Compound	Symmetry	Method	Remark	Result	measured
O6 Rh1 Ru1 Sr2	#148	HSE06	-	high-frequency dielectric constant 8.37; index of refraction (n) 2.89; birefringence Δn 0.044; sub-gap reflectivity R 0.237; electronic polarizability α_e 20.6 Å³ per formula unit	-
As1 Bi1 O1 Sr4	#107	r²SCAN and r²SCAN+rVV10	-	high-frequency dielectric constant 7.35; ionic contribution to the dielectric constant 11.1; index of refraction (n) 2.71; birefringence Δn 0.086; sub-gap reflectivity R 0.213; electronic polarizability α_e 33.4 Å³ per formula unit	-
double perovskite La₂MgTiO₆	-	HSE06	-	high-frequency dielectric constant 4.48; index of refraction (n) 2.12; birefringence Δn 0.031; sub-gap reflectivity R 0.128; electronic polarizability α_e 15.7 Å³ per formula unit	-
Li7 O6 Sb1	#146	HSE06	-	high-frequency dielectric constant 2.92; index of refraction (n) 1.71; birefringence Δn 0.026; sub-gap reflectivity R 0.068; electronic polarizability α_e 11.9 Å³ per formula unit	-
Ag1 O2 Sm1	#166	HSEsol	-	high-frequency dielectric constant 4.30; lowest optical phonon frequency at Γ 85 cm^-1; highest optical phonon frequency for q → 0 including the nonanalytic term 655 cm^-1	-
Pt1 S2	#166	HSE06	-	high-frequency dielectric constant 11.5; index of refraction (n) 3.39; birefringence Δn 1.233; sub-gap reflectivity R 0.296; electronic polarizability α_e 10.7 Å³ per formula unit	-
vacancy-ordered double perovskite Cs₂PtBr₆	#225	HSE06	-	high-frequency dielectric constant 3.69; index of refraction (n) 1.92; birefringence Δn 0.000; sub-gap reflectivity R 0.099; electronic polarizability α_e 33.5 Å³ per formula unit	refractive index = 1.972 (powder, at 589 nm, grain immersion in white light)
Al1 Bi3 O6	#36	r²SCANh	-	high-frequency dielectric constant 5.01; lowest optical phonon frequency at Γ -102 cm^-1; highest optical phonon frequency for q → 0 including the nonanalytic term 817 cm^-1	-
Mo1 O6 Sr2 W1	#14	HSE06	-	high-frequency dielectric constant 6.46; index of refraction (n) 2.54; birefringence Δn 0.161; sub-gap reflectivity R 0.190; electronic polarizability α_e 20.0 Å³ per formula unit	-
Rb1 Se2 Sm1	#166	HSE06	-	high-frequency dielectric constant 4.88; index of refraction (n) 2.21; birefringence Δn 0.257; sub-gap reflectivity R 0.142; electronic polarizability α_e 16.9 Å³ per formula unit	-
Cd4TeS3	Pmn21	HSEsol	-	high-frequency dielectric constant 5.75; lowest optical phonon frequency at Γ 37 cm^-1; highest optical phonon frequency for q → 0 including the nonanalytic term 300 cm^-1	-
Ba1 F6 In1 Mo1	#147	r²SCAN+U and HSE06	has imaginary modes	high-frequency dielectric constant 2.87; index of refraction (n) 1.69; birefringence Δn 0.053; sub-gap reflectivity R 0.066; electronic polarizability α_e 14.6 Å³ per formula unit; ω_LO,max 508 cm^-1	-
Mg31 Ni1 O32	#221	r²SCAN+U and HSE06	-	high-frequency dielectric constant 3.03; ionic contribution to the dielectric constant 6.72; index of refraction (n) 1.74; birefringence Δn 0.000; sub-gap reflectivity R 0.073; electronic polarizability α_e 57.2 Å³ per formula unit	-
Sr3Gd4O9	R3	HSE06	-	high-frequency dielectric constant 3.56; index of refraction (n) 1.89; birefringence Δn 0.017; sub-gap reflectivity R 0.094; electronic polarizability α_e 29.4 Å³ per formula unit	-
Li1 Mo3 O8 Y1	#156	HSE06	-	high-frequency dielectric constant 5.11; index of refraction (n) 2.26; birefringence Δn 0.530; sub-gap reflectivity R 0.150; electronic polarizability α_e 22.1 Å³ per formula unit	-
Bi4SiTe7	P-3m1	r²SCAN and r²SCAN+rVV10	has imaginary modes	high-frequency dielectric constant 29.2; index of refraction (n) 5.40; birefringence Δn 1.120; sub-gap reflectivity R 0.473; electronic polarizability α_e 85.8 Å³ per formula unit; ω_LO,max 225 cm^-1	-
Cd1 S4 Zn3	#215	r2SCAN	-	high-frequency dielectric constant 5.46; ionic contribution to the dielectric constant 3.33; index of refraction (n) 2.34; birefringence Δn 0.000; sub-gap reflectivity R 0.161; electronic polarizability α_e 23.9 Å³ per formula unit	-
Ca2AgO3	C2/m	r²SCAN shifted to the HSE06 gap	-	high-frequency dielectric constant 13.9; long-wavelength refractive-index anisotropy 3.802; birefringence (λ = 589 nm) 1.815; energy at which direct absorption first reaches 1 per micrometre 1.53 eV; computed energy difference ΔE (absorption onset minus band gap) 0.14 eV	-
Al1 In1 Se3	#36	r²SCAN and r²SCAN+rVV10	-	high-frequency dielectric constant 6.73; ionic contribution to the dielectric constant 4.65; index of refraction (n) 2.59; birefringence Δn 0.288; sub-gap reflectivity R 0.197; electronic polarizability α_e 20.1 Å³ per formula unit	-
Zn3V2TeO10	P21/c	r2SCAN	-	high-frequency dielectric constant 4.04; ionic contribution to the dielectric constant 8.59; index of refraction (n) 2.01; birefringence Δn 0.154; sub-gap reflectivity R 0.112; electronic polarizability α_e 26.1 Å³ per formula unit	-
delafossite CuRhO2	R-3m	r2SCAN	-	high-frequency dielectric constant 9.72; ionic contribution to the dielectric constant 1.58; index of refraction (n) 3.12; birefringence Δn 0.273; sub-gap reflectivity R 0.264; electronic polarizability α_e 8.31 Å³ per formula unit	-
La1 O6 Ta1 Ti1	#5	r2SCAN	-	high-frequency dielectric constant 4.59; ionic contribution to the dielectric constant 21.0; index of refraction (n) 2.14; birefringence Δn 0.237; sub-gap reflectivity R 0.132; electronic polarizability α_e 15.4 Å³ per formula unit	-
Cd2 Se1 Te3 Zn2	#5	r²SCAN and r²SCAN+rVV10	-	high-frequency dielectric constant 7.46; ionic contribution to the dielectric constant 3.00; index of refraction (n) 2.73; birefringence Δn 0.028; sub-gap reflectivity R 0.215; electronic polarizability α_e 38.6 Å³ per formula unit	-
herderite (CaBe(PO₄)F)	-	r2SCAN	-	high-frequency dielectric constant 2.57; ionic contribution to the dielectric constant 4.40; index of refraction (n) 1.60; birefringence Δn 0.029; sub-gap reflectivity R 0.054; electronic polarizability α_e 7.24 Å³ per formula unit	refractive index = 1.556 (herderite, at 589 nm, least principal value)
tetragonal Ba₂YCu₃O₆	#123	HSE06	-	high-frequency dielectric constant 4.56; index of refraction (n) 2.14; birefringence Δn 0.197; sub-gap reflectivity R 0.131; electronic polarizability α_e 22.8 Å³ per formula unit	-
NH₄Ni(HCO₂)Cl₂	#15	r²SCAN+U+rVV10 and HSE06	-	high-frequency dielectric constant 2.77; ionic contribution to the dielectric constant 2.65; index of refraction (n) 1.66; birefringence Δn 0.170; sub-gap reflectivity R 0.062; electronic polarizability α_e 12.0 Å³ per formula unit	-
Ba1 Ca3 N12 O6 Si10	#1	r2SCAN	-	high-frequency dielectric constant 3.66; ionic contribution to the dielectric constant 7.31; index of refraction (n) 1.91; birefringence Δn 0.046; sub-gap reflectivity R 0.098; electronic polarizability α_e 43.4 Å³ per formula unit	-
Ba1 Co3 H2 O10 V2	#166	HSE06	-	high-frequency dielectric constant 3.82; index of refraction (n) 1.96; birefringence Δn 0.001; sub-gap reflectivity R 0.105; electronic polarizability α_e 24.6 Å³ per formula unit	-
Ag1 F2	#64	HSE06	-	high-frequency dielectric constant 3.76; index of refraction (n) 1.94; birefringence Δn 0.509; sub-gap reflectivity R 0.102; electronic polarizability α_e 4.78 Å³ per formula unit	-
α-CrF₄	-	r²SCAN+U+rVV10 and HSE06	-	high-frequency dielectric constant 2.58; ionic contribution to the dielectric constant 2.19; index of refraction (n) 1.61; birefringence Δn 0.008; sub-gap reflectivity R 0.054; electronic polarizability α_e 4.90 Å³ per formula unit	-